When KFe3P3H4O12F2 (C2/c, Z = 4, 293 K, diffraction) is measured, the unit cell volume is 1120 Å³.

Researchers measured NaNO3 (R-3c, hexagonal axes, 30 atoms per cell) and found that its unit cell volume is 374.5 Å³.

When CaCuBi (P63/mmc, 6 atoms per cell, single crystal, single-crystal X-ray photographs) is measured, the unit cell volume is 144.6 Å³.

Researchers measured Sr2Cr3As2O2 (I4/mmm, 18 atoms per cell, 298 K, synchrotron powder X-ray diffraction) and found that its unit cell volume is 302.3 Å³.

When C9H11 (P-1, 80 atoms per cell, 100 K, diffraction) is measured, the unit cell volume is 663 Å³.

When Te6Br2O11 (Cmcm, Z = 4, diffraction) is measured, the unit cell volume is 1286 Å³.

When C2H2N3 (Fdd2, Z = 16, 173 K, diffraction) is measured, the unit cell volume is 1194 Å³.

Researchers measured Er5Ir4Si10 (Sc5Co4Si10 type, P4/mbm, Z = 2) and found that its unit cell volume is 661.2 Å³.

Researchers measured Ga3Ir (P42/mnm, Z = 4, powder XRD) and found that its unit cell volume is 274.3 Å³.

When Nd2SnS5 (Pbam, 16 atoms per cell, 293 K, diffraction) is measured, the unit cell volume is 342.4 Å³.

Researchers measured Tl (α, hexagonal, P63/mmc, 2 atoms per cell) and found that its unit cell volume is 57.15 Å³.

When C10H14N8NiO2 (C2/m, 70 atoms per cell, 193 K, diffraction) is measured, the unit cell volume is 729.3 Å³.